Simulation summary

formula, symmetry, system, functional, result, expt.
Te1 Zn1, P6_422, uniaxial strain ε = -1.6% along [1-100], r2SCAN, cell parameter a 4.249 Å; unit-cell edge length c 9.765 Å; theoretical density 6.238 g/cm3; ⟨d_NN⟩ 2.680 Å; distance from zinc to the closest atom in its first coordination shell 2.678 Å; longest Zn bond length in the first coordination shell 2.693 Å, unstrained Te1 Zn1 (F-43m): density = 5.64 g/cm³ (300 K)
In1 Sn1 Ti6, Pmm2, -, r2SCAN, cell parameter a 4.779 Å; unit cell dimension b 5.706 Å; unit-cell edge length c 5.268 Å; theoretical density 6.019 g/cm3; ⟨d_NN⟩ 2.838 Å, -
NaCl-type ThS, -, -, r²SCAN+rVV10, cell parameter a 5.705 Å, a = 5.68 Å (rock-salt)
MgSc2Se4, P-42m, -, HSE06, cell parameter a 5.913 Å; unit-cell edge length c 5.905 Å; theoretical density 3.460 g/cm3; ⟨d_NN⟩ 2.575 Å; average bond length from Sc to its 4 closest atoms 2.574 Å, -
Sm1 Te2 Tl1, R-3m, -, PBEsol, cell parameter a 4.484 Å; unit-cell edge length c 23.47 Å; theoretical density 7.438 g/cm3; ⟨d_NN⟩ 3.189 Å, "a = 4.52, c = 24.24 Å (α-NaFeO2 type), density = 7.08 g/cm³ (α-NaFeO2 type, X-ray density)"
C15 GdIr2, -, -, HSE06, cell parameter a 7.549 Å, a = 7.55 Å (diffraction)
Al3 Fe5, Im-3m, -, PBEsol, cell parameter a 5.632 Å; theoretical density 6.696 g/cm3; ⟨d_NN⟩ 2.439 Å; distance from aluminum to the closest atom in its first coordination shell 2.439 Å; longest Al bond length in the first coordination shell 2.439 Å, -
Ag1 Pd2 Sn4, R-3m, "point defect As_Sn (10-fold site), 1 out of 16", r2SCAN, cell parameter a 4.373 Å; unit-cell edge length c 27.75 Å; mean dopant-site bond length (CN = 10) 3.004 Å; atomic volume change ΔΩ/Ω_0 -0.861 %, -
La2 Ru1 Sr1 Y1, P4/mmm, -, r2SCAN, cell parameter a 5.617 Å; unit-cell edge length c 5.692 Å; theoretical density 5.136 g/cm3; ⟨d_NN⟩ 3.049 Å, -
Al2Cu, C2/m, -, r2SCAN, cell parameter a 8.650 Å; unit cell dimension b 2.808 Å; unit-cell edge length c 7.641 Å; theoretical density 4.564 g/cm3; ⟨d_NN⟩ 2.624 Å; cell angle beta (conventional cell) 112.9 deg, "Al2Cu (θ, I4/mcm): density = 4.36 g/cm³"
cubic Lu2O3, -, -, vdW-DF3-opt2, cell parameter a 10.379 Å, a = 10.391 Å
C4 Hf1 Ta4 V1, P2/m, -, r2SCAN, cell parameter a 5.422 Å; unit cell dimension b 3.134 Å; unit-cell edge length c 7.632 Å, -